Calculated properties

We ran HSE06+D3 on In2TeS4 in C2/m (-0.75% biaxial strain in the (001) plane) and found that its wavenumber of the lowest-lying optical phonon at the Brillouin zone centre (negative if imaginary) is -101.5 1/cm.
We ran DFT (PBEsol) on ordered Ga$_{0.6}$Al$_{0.4}$Sb in Imm2 and found that its wavenumber of the lowest-lying optical phonon at the Brillouin zone centre (negative if imaginary) is 47.26 1/cm, its lattice thermal conductivity (κ$_{xx}$ + κ$_{yy}$ + κ$_{zz}$)/3 at room temperature is 28.62 W/(m·K) and its isotopically pure lattice thermal conductivity κ$_{pure}$ at room temperature, averaged over x, y and z is 29.16 W/(m·K).
When Mo$_3$TiS$_4$Te$_4$ in P3m1 (uniaxial strain ∥ [11-20]: +1%, transverse dimensions constant) is calculated with rVV10, the wavenumber of the lowest-lying optical phonon at the Brillouin zone centre (negative if imaginary) is 13.63 1/cm.
When InIr$_2$Zr in I4/mmm is calculated with DFT (PBEsol), the wavenumber of the lowest-lying optical phonon at the Brillouin zone centre (negative if imaginary) is 127.5 1/cm.
When CdBa$_2$Te$_2$F$_2$ in P-4m2 is calculated with SevenNet-0 (machine-learned potential), the wavenumber of the lowest-lying optical phonon at the Brillouin zone centre (negative if imaginary) is 39.37 1/cm.
When β-Si3N4 in P63/m (-2.25% uniaxial strain along [11-20]) is calculated with r2SCAN meta-GGA, the wavenumber of the lowest-lying optical phonon at the Brillouin zone centre (negative if imaginary) is 176.1 1/cm, the average electronic part of the relative permittivity is 4.000 and the orientationally averaged refractive index in the long-wavelength limit is 2.000. In experiments on unstrained Si3N4 (P63/m), the electronic permittivity is 4. In experiments on unstrained Si3N4 (β, P63/m), the refractive index is 2.05 (at 589 nm, in the basal plane).
We ran MACE-MPA-0 (machine-learned potential) on Cu$_7$VGe$_2$ in I4/mmm and found that its wavenumber of the lowest-lying optical phonon at the Brillouin zone centre (negative if imaginary) is 70.84 1/cm.
When Zn$_3$Ca$_2$S$_5$ in R3m is calculated with DFT (PBEsol), the wavenumber of the lowest-lying optical phonon at the Brillouin zone centre (negative if imaginary) is -36.96 1/cm, the average electronic part of the relative permittivity is 5.195 and the orientationally averaged refractive index in the long-wavelength limit is 2.279.
We ran r2SCAN meta-GGA on B2 cobalt monosilicide ([001], [110] shear strain component = +2.25%) and found that its wavenumber of the lowest-lying optical phonon at the Brillouin zone centre (negative if imaginary) is 267.9 1/cm.
When Cs2TiF6 in P-3m1 (on the lattice of Cs2HfF6) is calculated with r2SCAN meta-GGA, the wavenumber of the lowest-lying optical phonon at the Brillouin zone centre (negative if imaginary) is 47.75 1/cm, the average electronic part of the relative permittivity is 2.279 and the orientationally averaged refractive index in the long-wavelength limit is 1.510.
We ran HSE06 hybrid DFT on FeCo2Ga in Fm-3m (+2.4% biaxial strain in the (001) plane) and found that its wavenumber of the lowest-lying optical phonon at the Brillouin zone centre (negative if imaginary) is 182.6 1/cm.
When SnSrBa in F-43m is calculated with DFT (PBEsol), the wavenumber of the lowest-lying optical phonon at the Brillouin zone centre (negative if imaginary) is 93.46 1/cm, the lattice thermal conductivity (κ$_{xx}$ + κ$_{yy}$ + κ$_{zz}$)/3 at room temperature is 1.901 W/(m·K) and the isotopically pure lattice thermal conductivity κ$_{pure}$ at room temperature, averaged over x, y and z is 1.915 W/(m·K).
We ran DFT (PBEsol) on PbCrF6 in R-3 and found that its wavenumber of the lowest-lying optical phonon at the Brillouin zone centre (negative if imaginary) is 86.71 1/cm.
We ran r2SCAN meta-GGA on InCdCuS$_3$ in Cm and found that its wavenumber of the lowest-lying optical phonon at the Brillouin zone centre (negative if imaginary) is 54.69 1/cm.
We ran HSE06 hybrid DFT on CuAg$_2$Mo$_2$ in I4mm and found that its wavenumber of the lowest-lying optical phonon at the Brillouin zone centre (negative if imaginary) is 76.63 1/cm.
When tetrafluoroethene (C$_2$F$_4$) in P2$_1$/c (pressurized to 3 GPa) is calculated with rVV10, the wavenumber of the lowest-lying optical phonon at the Brillouin zone centre (negative if imaginary) is 77.62 1/cm.
We ran BEEF-vdW on FeBaO$_3$ in Pm-3m and found that its wavenumber of the lowest-lying optical phonon at the Brillouin zone centre (negative if imaginary) is 72.50 1/cm.
We ran DFT (PBEsol) on GaInSbAs in Pm and found that its wavenumber of the lowest-lying optical phonon at the Brillouin zone centre (negative if imaginary) is 30.79 1/cm.
We ran HSE06 hybrid DFT on hexagonal tantalum disilicide (pressurized to 10 GPa) and found that its wavenumber of the lowest-lying optical phonon at the Brillouin zone centre (negative if imaginary) is 115.9 1/cm.
When Ir$_2$Sc$_3$YMg$_4$ in Amm2 (-2.25% equibiaxial strain in (010)) is calculated with PET-OMAD-S (machine-learned potential), the wavenumber of the lowest-lying optical phonon at the Brillouin zone centre (negative if imaginary) is 97.09 1/cm.
When HgPtTi in P4/nmm is calculated with MACE-MPA-0 (machine-learned potential), the wavenumber of the lowest-lying optical phonon at the Brillouin zone centre (negative if imaginary) is 39.09 1/cm.
We ran DFT (PBEsol) on ZnPdRhLi in F-43m and found that its wavenumber of the lowest-lying optical phonon at the Brillouin zone centre (negative if imaginary) is 159.5 1/cm.
When disodium peroxide (NaO) in P-6m2 is calculated with r2SCAN meta-GGA, the wavenumber of the lowest-lying optical phonon at the Brillouin zone centre (negative if imaginary) is 165.6 1/cm, the lattice thermal conductivity (κ$_{xx}$ + κ$_{yy}$ + κ$_{zz}$)/3 at room temperature is 4.128 W/(m·K), the κ$_L$ perpendicular to c at room temperature is 4.389 W/(m·K), the phonon thermal conductivity along the c-axis at room temperature is 3.605 W/(m·K) and the isotopically pure lattice thermal conductivity κ$_{pure}$ at room temperature, averaged over x, y and z is 4.129 W/(m·K).
When AuRbCsSb in P2$_1$/m is calculated with SevenNet-0+D3(BJ) (machine-learned potential) (remark: doubtful: it relaxed to a cell whose proportions differ from the given one's by over 8%), the wavenumber of the lowest-lying optical phonon at the Brillouin zone centre (negative if imaginary) is 21.06 1/cm.
We ran DFT-LDA on RhVSb in F-43m (pressurized to 2.5 GPa) and found that its wavenumber of the lowest-lying optical phonon at the Brillouin zone centre (negative if imaginary) is 211.7 1/cm.
When epsilon-indium(II) selenide in P-6m2 (+2.4% axial strain in the [0001] direction) is calculated with PET-OMAD-S+D3(BJ) (machine-learned potential), the wavenumber of the lowest-lying optical phonon at the Brillouin zone centre (negative if imaginary) is 20.88 1/cm.
When Pb4Hg2Se4TeS in Cm (on the lattice of Cd4Hg2Se4TeS) is calculated with r2SCAN meta-GGA, the wavenumber of the lowest-lying optical phonon at the Brillouin zone centre (negative if imaginary) is -28.19 1/cm.
When La6MnZnN2 in I4/mmm (+2.4% biaxial strain in the (110) plane, other dimensions held) is calculated with r2SCAN meta-GGA (remark: doubtful), the wavenumber of the lowest-lying optical phonon at the Brillouin zone centre (negative if imaginary) is -140.5 1/cm.
When CuPt$_5$ in Cmmm is calculated with EAM (force field), the wavenumber of the lowest-lying optical phonon at the Brillouin zone centre (negative if imaginary) is 92.67 1/cm.
When TiVN in P4/nmm is calculated with r2SCAN meta-GGA, the wavenumber of the lowest-lying optical phonon at the Brillouin zone centre (negative if imaginary) is 196.2 1/cm.
When ZnCdMg$_2$O$_4$ in R-3m (pressurized to 5 GPa) is calculated with DFT (PBEsol), the wavenumber of the lowest-lying optical phonon at the Brillouin zone centre (negative if imaginary) is 94.28 1/cm, the lattice thermal conductivity (κ$_{xx}$ + κ$_{yy}$ + κ$_{zz}$)/3 at room temperature is 9.016 W/(m·K), the κ$_L$ perpendicular to c at room temperature is 10.45 W/(m·K), the phonon thermal conductivity along the c-axis at room temperature is 6.152 W/(m·K) and the isotopically pure lattice thermal conductivity κ$_{pure}$ at room temperature, averaged over x, y and z is 9.281 W/(m·K).
When RhLiF$_4$ in Cmmm is calculated with PET-MAD-S 1.6 (machine-learned potential), the wavenumber of the lowest-lying optical phonon at the Brillouin zone centre (negative if imaginary) is 17.99 1/cm.